## tetragonal Mg$_2$ZrPt$_3$ intermetallic (space group P4/mmm), on the lattice of Mg2TaPt3
GGA-PBEsol results
calculated band gap: 0.00 eV

## orthorhombic HRhS$_2$ (space group Pmn2$_1$)
mTASK results
calculated band gap: 0.74 eV

## Zn4Fe2Al3Ta3N12 (space group Pc)
HSE results
calculated band gap: 2.38 eV

## monoclinic BaAg(CO$_3$)$_2$ (space group C2/c)
HSE results
calculated band gap: 1.57 eV

## monoclinic TeO$_2$ (tellurium dioxide) (space group C2/c), +4.5% shear strain between [100] and [010]
LDA results
calculated band gap: 2.59 eV
observed: unstrained TeO2 (amorphous): optical gap 3.37 eV

## orthorhombic yttrium orthoaluminate
LDA results
calculated band gap: 5.55 eV

## MgB2GeO6 (space group R-3), +4.5% shear strain between [1-100] and [0001]
TM results
calculated band gap: 4.63 eV

## orthorhombic La$_4$NiPt$_5$Mn$_2$Si$_8$ (space group Fmm2)
r²SCAN results
calculated band gap: 0.00 eV

## cubic K$_2$ZnMnF$_6$ (potassium zinc manganese fluoride) (space group Fm-3m)
HSE results
calculated band gap: 4.61 eV

## rhombohedral CdZrN$_2$ (cadmium zirconium nitride) (space group R-3m)
HSE results
calculated band gap: 2.68 eV

## alpha-ThSi2-type lanthanum disilicide, on the r2SCAN structure
HISS results
calculated band gap: 0.00 eV
observed: band gap 0 eV (a metal, no gap)

## cubic BaSrPdAg intermetallic (space group F-43m)
WC results
calculated band gap: 0.00 eV

## Ge2Si (space group P3m1)
HLE17 results
calculated band gap: 0.82 eV

## Mo4RuAlN2 (space group P-6m2)
HISS results
calculated band gap: 0.00 eV

## tetragonal GaGe$_2$Sb (space group I-42d)
HSE results
remark: doubtful
calculated band gap: 0.30 eV

## rhombohedral LiGd$_2$FeO$_6$ (lithium gadolinium iron oxide) (space group R-3)
HSE results
calculated band gap: 2.66 eV

## SrCr2O4 (space group Pmmn)
HSE results
calculated band gap: 4.57 eV

## monoclinic ZnScF$_5$ (zinc scandium fluoride) (space group C2/c)
r²SCAN results
calculated band gap: 6.19 eV

## triclinic RbMn$_5$S$_8$ (rubidium manganese sulfide) (space group P1)
HSE results
calculated band gap: 0.99 eV

## rhombohedral Cs$_3$NaU$_3$Se$_8$ (cesium sodium uranium selenide) (space group R-3m)
HSE results
calculated band gap: 2.25 eV

## moncheite (platinum ditelluride), +1% uniaxial strain along [11-20], other dimensions held
GGA-PBEsol results
calculated band gap: 0.00 eV
observed: PtTe2 (layered 1T, P-3m1): band gap 0.5 eV (monolayer, scanning tunneling spectroscopy)

## MgZn5TeSSe4 (space group Cm)
GGA-PBEsol results
calculated band gap: 0.75 eV

## rhombohedral Zr$_2$GeTe (space group R3m)
r²SCAN results
calculated band gap: 0.00 eV

## Ag2BeGeS4 (space group I-4)
TASK results
calculated band gap: 2.62 eV